Computed values

We ran r²SCAN+rVV10 on ScGeTe3 (P21/m) and found that its electric field gradient Vzz at Sc is 0.40 ×10²¹ V/m², its η of the EFG at Sc is 0.64, its unsigned quadrupole coupling constant (QCC) of Sc is 2.14 MHz, its maximum scandium nuclear quadrupole resonance (NQR) frequency is 0.439 MHz, its electric field gradient Vzz at Ge is -3.40 ×10²¹ V/m² and its η of the EFG at Ge is 0.49.

When Ti on Zr's site next to a vacancy of Zr in monoclinic ZrO2 (P21/c) is calculated with DFT (r2SCAN) (remark: Ti_Zr–v_Zr can rearrange into a lower defect; v_Zr can rearrange into a lower defect), the binding energy Eb (Ti_Zr^{0} + Vac_Zr^{4-} -> (Ti_Zr-Vac_Zr)^{4-}, energy cost of separating the pair) is 0.50 eV.

We ran DFT (r2SCAN) on the cerium cobalt silicide CeCoSi (P4/nmm) and found that its electric field gradient Vzz at Co is -3.50 ×10²¹ V/m², its η of the EFG at Co is 0.00, its unsigned quadrupole coupling constant (QCC) of Co is 35.5 MHz, its maximum cobalt nuclear quadrupole resonance (NQR) frequency is 7.61 MHz, its electric field gradient Vzz at Si is 0.76 ×10²¹ V/m² and its η of the EFG at Si is 0.00.

We ran DFT (r2SCAN) on the silver manganese titanium sulfide Ag2MnTi2S6 (P-31m) and found that its magnetic moment is 0.00 μB per atom.

When the Ca-Ag-In compound CaAgIn3 (I4mm) is calculated with DFT (r2SCAN), the average volume per atom is 25.4 Å³ per atom.

We ran SOGGA on the tantalum oxide TaO (R-3m) and found that its calculated electronic band gap is 0.00 eV.

We ran DFT (r2SCAN) on the Ni-Ir-Cu compound Ni7Ir2Cu2 (P-1) and found that its average volume per atom is 11.5 Å³ per atom.

When CuCdPtO4 (Imma) is calculated with r²SCAN shifted to the HSE06 gap, the refractive index na at 589 nm is 2.48, the real part of the refractive index for E ∥ b at 589 nm is 2.58 and the index of refraction for c-polarized light (589 nm) is 2.42.

We ran DFT (r2SCAN) on a (1 0 3) slab of tantalum niobium carbide Ta2NbC3 (Immm) (Ta2NbC3 termination above Ta2NbC3) and found that its Δz of surface C (positive away from the slab center) is 0.06 Å, its Δz of surface Ta (positive away from the slab center) is -0.13 Å and its Δz of surface Nb (positive away from the slab center) is -0.13 Å.

When La2NTe (Cccm) is calculated with r²SCAN+rVV10, the E_form is -1.73 eV atom⁻¹.

When ScAg/CdSe (10-10) is calculated with DFT (r2SCAN), the interface energy is -1.17 J/m².

When the francium thorium fluoride Fr2ThF6 (P-62m) is calculated with DFT (r2SCAN), the effective mass of holes in the a–b plane is 20 m_e and the hole effective mass along the c axis is 14 m_e.

When n-type carriers in tantalum ruthenium arsenide TaRuAs (F-43m) is calculated with HSE06 + SOC, the max. power factor/τ (T = 300 K) is 17 ×10¹⁰ W/(m K² s), the max. power factor/τ (T = 600 K) is 56 ×10¹⁰ W/(m K² s) and the max. power factor/τ (T = 900 K) is 100 ×10¹⁰ W/(m K² s).

We ran DFT (r2SCAN) on Cu2Sb-type MnAlGe (P4/nmm) and found that its Mn 3d partial density of states at the Fermi level per eV per Mn atom is 0.60, its Al 3p partial density of states at the Fermi level per eV per Al atom is 0.10, its Ge 4s partial density of states at the Fermi level per eV per Ge atom is 0.020 and its Ge 4p partial density of states at the Fermi level per eV per Ge atom is 0.14.

We ran DFT (r2SCAN) on the potassium lead zirconium selenide K2PbZrSe4 (P2/m) and found that its calculated largest spacing between adjacent energy levels near the Fermi level is 0.635 eV and its calculated HOMO-LUMO gap is 0.635 eV.

Experimentally, Ga0.75Al0.25N (alloy, P63mc) has a band gap of 3.95 eV (film, 106 nm, 300 K, spectroscopic ellipsometry). We ran HSE03 on ordered Ga0.75Al0.25N (R-3m) (on the lattice of Sc3AlN4) and found that its calculated lowest direct band-gap energy E_dir is 1.690 eV.